DFT results

Task: estimate the LAK result for Ca$_{2}$InIO$_{6}$ (R3).
Answer: hole effective mass (harmonic mean over directions) 3.210 mₑ

Task: estimate the HSE06 result for the (210) surface of ThP2O7 (Pa-3) (ending in half a plane of ThO over O, from the bulk band edges).
Answer: surface IP 8.62 eV

Q: What does strained cells' levels (r²SCAN, without spin-orbit coupling) give for CdTe$_{2}$ (Pa-3) (temperature: 900, bands: hse06, carriers: electrons, doping: 19)?
A: The electron deformation potential is 1.8 eV.

Task: estimate the HSE06 with spin–orbit coupling result for electrons in SrHCl (P4/nmm).
Answer: Seebeck coefficient at 600 K and a carrier concentration of 1e+18 cm⁻³ -506 μV/K, Seebeck coefficient at 600 K and a carrier concentration of 1e+19 cm⁻³ -310 μV/K and Seebeck coefficient at 600 K and a carrier concentration of 1e+20 cm⁻³ -133 μV/K

Task: estimate the r2SCAN result for Zr4NiC3 (P63/mmc).
Answer: hyperbolic bandwidth 0.00 eV and average interband contribution to Im(ε) in the 800–2500 nm range 32

Q: What does r²SCAN+U give for CaZrV$_{2}$O$_{7}$ (C2)?
A: The magnitude of the Zr quadrupole coupling constant is 28.7 MHz, the highest-frequency Zr NQR line is 8.13 MHz, the V$_{zz}$(V) is 4.31 ×10²¹ V/m², the EFG asymmetry parameter η at the V site is 0.85, the magnitude of the V quadrupole coupling constant is 5.42 MHz and the highest-frequency V NQR line is 1.07 MHz.

Q: What does r²SCAN shifted to the HSE06 gap give for Cs$_{2}$RbPuF$_{6}$ (Fm-3m)?
A: The direct absorption onset at α = 10 μm⁻¹ is 5.59 eV, the direct optical absorption coefficient α at λ = 589 nm is 0.00 per μm and the ideal solar cell efficiency η (thickness L = 0.5 μm, direct absorption) is 0.1 %.

Task: estimate the r2SCAN result for LiMg$_{4}$V$_{3}$O$_{12}$ (I-42d).
Answer: rate of change of the band gap with pressure 1.5 meV/GPa, computed change in band gap per unit volumetric strain -0.17 eV, computed direct-gap volume deformation potential a$_{V}$ -0.08 eV and bulk modulus 112 GPa

Q: What does r²SCAN with spin–orbit coupling give for p-type carriers in Rb$_{2}$AgAsS$_{4}$ (P-1)?
A: The Seebeck coefficient at 300 K and a carrier concentration of 1e+18 cm⁻³ is 664 μV/K, the Seebeck coefficient at 300 K and a carrier concentration of 1e+19 cm⁻³ is 466 μV/K, the Seebeck coefficient at 300 K and a carrier concentration of 1e+20 cm⁻³ is 272 μV/K and the Seebeck coefficient at 300 K and a carrier concentration of 1e+21 cm⁻³ is 99 μV/K.

Task: estimate the PBEsol result for CaTi$_{2}$Cu$_{3}$ (P4/mmm).
Answer: lowest q = 0 optical phonon frequency ν$_{opt}$ (minus sign if imaginary) 85.15 cm^-1

Task: estimate the r2SCAN result for Ba$_{2}$InGaO$_{5}$ (Cmc2$_{1}$).
Answer: V$_{zz}$(In) 6.34 ×10²¹ V/m², EFG asymmetry parameter η at the In site 0.27, magnitude of the In quadrupole coupling constant 118 MHz, highest-frequency In NQR line 19.6 MHz, V$_{zz}$(Ga) -5.82 ×10²¹ V/m² and EFG asymmetry parameter η at the Ga site 0.98

Q: What does r2SCAN give for Ca$_{2}$P$_{2}$Se$_{6}$ (P2$_{1}$/c)?
A: The phonon cutoff frequency is 485 cm^-1, the average phonon frequency ⟨ω⟩ is 185 cm^-1, the Debye temperature from the mean phonon frequency is 354 K, the largest phonon DOS gap is 137 cm^-1, the vibrational energy at 0 K is 34.3 meV atom⁻¹ and the c$_{v}$ at 298 K is 0.370 J/g·K.

Q: What does r2SCAN give for Fr$_{2}$NaHgF$_{6}$ (Fm-3m)?
A: The ε″ (interband, 3 eV) is 0.75 and the ε″ (interband, 5 eV) is 0.01.

Task: estimate the r²SCAN with spin–orbit coupling result for Au$_{2}$HfTe$_{3}$ (C2/m) (remark: The undoped crystal's own electrons and holes change the coefficient by 10 μV/K or more up to 10¹⁹ per cm³ at 600 K and up to 10²⁰ at 900 K, and the second set's often at heavier doping and lower temperature too. Those values, of which some even have their sign reversed, hang on the gap, and on giving electrons and holes the same relaxation time. r2SCAN usually makes a gap too narrow. HSE06 gives these bands a gap of 0.71 eV).
Answer: intrinsic S(300 K) along the σ$_{max}$ axis 103 μV/K, intrinsic S(600 K) along the σ$_{max}$ axis -17 μV/K, intrinsic S(900 K) along the σ$_{max}$ axis -16 μV/K, Seebeck coefficient S of the undoped material at 300 K along the axis of second-highest conductivity -161 μV/K, Seebeck coefficient S of the undoped material at 600 K along the axis of second-highest conductivity -92 μV/K and Seebeck coefficient S of the undoped material at 900 K along the axis of second-highest conductivity -98 μV/K

Q: What does r²SCAN+rVV10 give for C$_{24}$H$_{24}$I$_{2}$S$_{2}$Si$_{2}$ (P-1)?
A: The m$_{h}$ at 8° to the (100) plane normal is 1.3 mₑ and the hole mass m$_{h}$ at 5° off the b-axis is 8.2 mₑ.

Task: estimate the r2SCAN result for CdBeSe$_{2}$ (Pna2$_{1}$) (temp. 600 K).
Answer: lattice thermal conductivity 3.0 W/m-K, phonon thermal conductivity of the isotopically pure crystal 3.0 W/m-K, κ$_{L}$ at 100 nm grain size 1.6 W/m-K, lattice thermal diffusivity α$_{L}$ 1.6 mm²/s, C$_{V}$ 1.81 MJ/(m³ K) and C$_{v}$-weighted anharmonic phonon linewidth as % of frequency 2.4

Q: What does r2SCAN give for a-Ni$_{76}$Cu$_{11}$Si$_{13}$ (remark: a learned potential made the glass; some cells are partly ordered)?
A: The volumetric mass density is 8.44 g/cm³.

Q: What does LDA give for Sr2ZrPtO6 (I4/m) (remark: doubtful: it includes the strain energy of another functional's geometry)?
A: The formation enthalpy is -2.83 eV/atom.

Q: What does r2SCAN give for HoPt$_{4}$B (P6/mmm) (remark: 4f moments left out)?
A: The net magnetization is 0.00 μB per atom.

Task: estimate the r2SCAN result for Ni$_{5}$PtAl$_{2}$ (Pbam).
Answer: mean atomic volume 11.7 Å³/atom

Task: estimate the r²SCAN+rVV10 result for Ti$_{2}$PTe$_{2}$ (R-3m).
Answer: Ti 3d contribution to N(E$_{F}$) in states per eV per Ti atom 0.71, P 3p contribution to N(E$_{F}$) in states per eV per P atom 0.073, Te 5s contribution to N(E$_{F}$) in states per eV per Te atom 0.007 and Te 5p contribution to N(E$_{F}$) in states per eV per Te atom 0.20

Q: What does r2SCAN give for Ag7Au2In2Sn (Imm2)?
A: The mean atomic volume is 18.8 Å³/atom.

Task: estimate the r²SCAN+U result for MnScWO$_{6}$ (P4$_{2}$nm).
Answer: occupation n_2p per O atom 4.9 and normalized first moment of the occupied O 2p projected density of states about the VBM -3.53 eV

Task: estimate the r2SCAN result for YbIrSi (Pnma).
Answer: mean atomic volume 17.4 Å³/atom
Experimentally, it has a volume of 17.10 Å³/atom (diffraction).

Q: What does HSE06 give for SrGa4Ge3 (P4/mmm)?
A: The N(E) within ~0.2 eV of E$_{F}$ is 0.397 states/eV per atom.

Task: estimate the r2SCAN result for NbGe$_{2}$ (Fddd).
Answer: net magnetization 0.00 μB per atom

Q: What does r2SCAN give for Sc2RuPdC (P4/mmm)?
A: The ρλ product along the least favorable axis is 16.1 ×10⁻¹⁶ Ω m².

Q: What does r²SCAN with spin–orbit coupling give for p-type carriers in zinc-blende ZnSe?
A: The Seebeck coefficient at 600 K and a carrier concentration of 1e+18 cm⁻³ is 603 μV/K, the Seebeck coefficient at 600 K and a carrier concentration of 1e+19 cm⁻³ is 406 μV/K, the Seebeck coefficient at 600 K and a carrier concentration of 1e+20 cm⁻³ is 220 μV/K and the Seebeck coefficient at 600 K and a carrier concentration of 1e+21 cm⁻³ is 92 μV/K.

Task: estimate the LDA result for TaVCSe$_{2}$ (P3m1) (in the unit cell of TaNbCSe$_{2}$).
Answer: N(E) within ~0.2 eV of E$_{F}$ 0.251 states/eV per atom

Task: estimate the HSE06 result for a vanadium-on-Zn antisite in BaZn$_{3}$V$_{2}$O$_{8}$(OH)$_{2}$ (R-3m) (remark: By its imaginary polar vibration the perfect crystal would distort at 0 K, and these numbers are for the undistorted form).
Answer: (0/−) defect level above the top of the valence band 4.01 eV and (0/−) defect level below the bottom of the conduction band 0.64 eV

Q: What does r2SCAN give for Ca$_{2}$RhF$_{8}$ (C2/m)?
A: The occupation n_4d per Rh atom is 6.6, the normalized first moment of the occupied Rh 4d projected density of states about the VBM is -3.35 eV, the occupation n_2p per F atom is 5.6 and the normalized first moment of the occupied F 2p projected density of states about the VBM is -3.28 eV.

Task: estimate the r2SCAN result for BaRuIrB$_{2}$ (I-4m2).
Answer: average interband contribution to Im(ε) in the 800–2500 nm range 5.8